| crystal | symmetry | method | remark | result | measured |
|---|---|---|---|---|---|
| CaSO₄·2H₂O | C2/c, No. 15 | DFT-HSE06 | - | theoretical minimum direct energy gap 7.57 eV; theoretical band-gap energy (incl. SOC) 7.57 eV | - |
| ZnIn₄Al₂SiP₈ | P2, No. 3 | DFT-HSE06 | - | theoretical minimum direct energy gap 1.97 eV; theoretical band-gap energy (incl. SOC) 1.96 eV | - |
| ordered GeTe₀.₂Se₀.₈ | R3m, No. 160 | DFT-HSE06 | - | theoretical minimum direct energy gap 0.78 eV; theoretical band-gap energy (incl. SOC) 0.45 eV | - |
| NaAcOSe | P4/nmm, No. 129 | DFT-HSE06 | - | theoretical minimum direct energy gap 3.45 eV; theoretical band-gap energy (incl. SOC) 3.27 eV; theoretical direct gap E_g,dir with spin-orbit coupling included 3.27 eV | - |
| lacunar spinel GaNb₄Se₈ | - | DFT-HSE06 | - | theoretical minimum direct energy gap 1.22 eV | - |
| Sr₆SnO₈ | Fm3̄m, No. 225 | DFT-HSE06 | - | theoretical minimum direct energy gap 4.05 eV | - |
| Zr₃WN₆ | Cmc2₁, No. 36 | DFT-HSE06 | - | theoretical minimum direct energy gap 2.98 eV; theoretical band-gap energy (incl. SOC) 2.64 eV; calculated density 7.27 g/cm3; energy relative to the most stable decomposition products 20 meV atom⁻¹ | - |
| lithium monophosphide (LiP) | P2₁/c, No. 14 | DFT-r2SCAN | - | theoretical minimum direct energy gap 1.35 eV | - |
| NbMoO₄ | P2₁2₁2, No. 18 | r²SCAN+U | - | theoretical minimum direct energy gap 1.70 eV; theoretical band-gap energy (incl. SOC) 1.48 eV | - |
| TiV₂O₅ | Cmcm, No. 63 | r²SCAN+U | - | theoretical minimum direct energy gap 1.11 eV | - |
| Cs₂BaMn₄P₄ | I4/mmm, No. 139 | DFT-HSE06 | - | theoretical minimum direct energy gap 1.22 eV | - |
| NbVO₅ | P4/n, No. 85 | SCAN | - | theoretical minimum direct energy gap 2.33 eV | - |
| Sr₃ScInSb₄ | Pnnm, No. 58 | DFT-HSE06 | - | theoretical minimum direct energy gap 0.92 eV; calculated density 5.03 g/cm3 | - |
| Cs₃VO(CO₃)(O₂)₂ | Cm, No. 8 | DFT-HSE06 | - | theoretical minimum direct energy gap 4.21 eV; theoretical band-gap energy (incl. SOC) 4.08 eV | - |
| C₄H₅CdN₃O₆ | P2₁/c, No. 14 | DFT-HSE06 | - | theoretical minimum direct energy gap 5.25 eV; theoretical band-gap energy (incl. SOC) 5.25 eV | - |
| Li₃Np₃TiS₈ | R3̄m, No. 166 | DFT-HSE06 | - | theoretical minimum direct energy gap 0.37 eV | - |
| RbLaSnSe3 | P21/m | r²SCAN+rVV10 | - | theoretical minimum direct energy gap 1.26 eV; theoretical band-gap energy (incl. SOC) 1.19 eV | - |
| Cs₂HfIBr₅ | I4mm, No. 107 | DFT-HSE06 | - | theoretical minimum direct energy gap 3.73 eV; theoretical band-gap energy (incl. SOC) 3.41 eV; theoretical direct gap E_g,dir with spin-orbit coupling included 3.41 eV | - |
| RbPoS3 | P-1 | DFT-HSE06 | - | theoretical minimum direct energy gap 1.67 eV; theoretical band-gap energy (incl. SOC) 1.40 eV; theoretical direct gap E_g,dir with spin-orbit coupling included 1.47 eV | - |
| Rb₂PdTeS | Imm2, No. 44 | DFT-HSE06 | - | theoretical minimum direct energy gap 2.37 eV | - |
| actinium oxychloride (AcOCl) | P4/nmm, No. 129 | r²SCAN+rVV10 | - | theoretical minimum direct energy gap 4.77 eV | - |
| ordered Mg₀.₅Zn₀.₅O | P4̄m2, No. 115 | DFT-HSE06 | - | theoretical minimum direct energy gap 3.70 eV | Mg0.5Zn0.5O (alloy, P63mc): band gap = 4.5 eV (film) |
| Ca3Ga2P4 | Pnnm | DFT-HSE06 | - | theoretical minimum direct energy gap 1.32 eV; theoretical band-gap energy (incl. SOC) 1.31 eV | - |
| BaMg₂F₈ | C2/m, No. 12 | DFT-HSE06 | - | theoretical minimum direct energy gap 4.11 eV; theoretical band-gap energy (incl. SOC) 3.95 eV | - |
| boron nitride (BN) | Pm3̄n, No. 223 | DFT-HSE06 | - | theoretical minimum direct energy gap 2.93 eV | BN (hexagonal (h-BN), P63/mmc): smallest direct gap = 6.45 eV (film, doped, 300 K, photocurrent excitation spectroscopy) |
| NdGeTaO₆ | P312, No. 149 | r²SCANh | 4f levels left out | theoretical minimum direct energy gap 5.08 eV; theoretical band-gap energy (incl. SOC) 4.90 eV | - |
| Rb₂PbPu₃O₁₂ | P1̄, No. 2 | r²SCAN+U | - | theoretical minimum direct energy gap 1.53 eV; theoretical band-gap energy (incl. SOC) 1.08 eV | - |
| lutetium carbodiimide (Lu₂(CN₂)₃) | R3̄c, No. 167 | DFT-HSE06 | - | theoretical minimum direct energy gap 5.50 eV; theoretical band-gap energy (incl. SOC) 5.37 eV | - |
| Cd(SO₂)₂(AsF₆)₂ | Fdd2, No. 43 | DFT-HSE06 | - | theoretical minimum direct energy gap 5.08 eV; theoretical band-gap energy (incl. SOC) 5.08 eV | - |
| CsAlO2 | Cmce | r²SCAN0 | - | theoretical minimum direct energy gap 6.77 eV; calculated density 4.35 g/cm3; energy relative to the most stable decomposition products 37 meV atom⁻¹ | - |
| K₂CdSnTe₄ | I4̄2m, No. 121 | DFT-HSE06 | - | theoretical minimum direct energy gap 1.63 eV | - |
| AsPS₄ | P1̄, No. 2 | DFT-HSE06 | - | theoretical minimum direct energy gap 3.11 eV; theoretical band-gap energy (incl. SOC) 3.10 eV | - |